Formula; Space group; System; Functional; Remark; Result; experiment
Ac2O2(CN2); P-3m1; -; DFT (r2SCAN); -; "average QTAIM atomic volume of Ac 23.2 Å³; average QTAIM atomic volume of C 8.6 Å³; average QTAIM atomic volume of O 16.1 Å³; average QTAIM atomic volume of N 20.1 Å³"; -
Nb5TaLi2O16; P1, No. 1; -; DFT (r2SCAN); -; "softest optical mode frequency at q = 0 (negative if unstable) 67.21 cm-1; average electronic part of the relative permittivity 5.133; directionally averaged long-wavelength refractive index 2.266"; -
Ta2Se; P4/nmm, No. 129; -; PBEsol + SOC; -; "plasma energy ħω_p 2.3 eV; r.m.s. band velocity at the Fermi level 0.22 ×10⁶ m/s; DOS at EF summed over both spin channels 0.76 per eV per atom; electron–phonon coupling constant λ 0.70; transport e-ph coupling strength (λtr) 0.68; λtr-weighted median phonon energy 13 meV"; electron–phonon coupling constant = 0.61 (layered tetragonal, tP6, ceramic, by McMillan's formula, heat capacity with McMillan equation)
YMg2Zn; F-43m; -; DFT (r2SCAN); -; "unscreened Drude ħω_p 4.97 eV; energy of the lowest plasmon mode 11.87 eV; onset of interband transitions 0.40 eV; quasi-static Q_LSPR (−ε1/ε2) at 633 nm 0.01; fraction of incident sunlight absorbed by an opaque specimen 43 %; luminous transmittance of a 10 nm thick film 23 %"; -
MnTe; P6_3/mmc, No. 194; under biaxial strain of +1% in the (0001) plane; hybrid DFT (HSE06); -; magnetic moment per atom 0.0 μ_B/atom; -
alpha-Al2ZnS4; -; -; evGW0; -; computed band-gap energy 4.2 eV; band gap = 3.42 eV (spinel)
melt-quenched amorphous HfO2-Nb2O5-TiO2-La2O3 (molar ratio 39.2:17.6:30.1:13.1); -; -; r2SCAN+rVV10; a learned potential made the glass; "ε∞ 4.52; static dielectric constant ε0 22.8"; -
Mo4GaLi2Rb3O16; I-42d, No. 122; -; r2SCAN + SOC; -; "spin-orbit-induced spin splitting in the valence band 0.00 meV; spin-splitting energy ΔE (CB) 0.00 meV"; -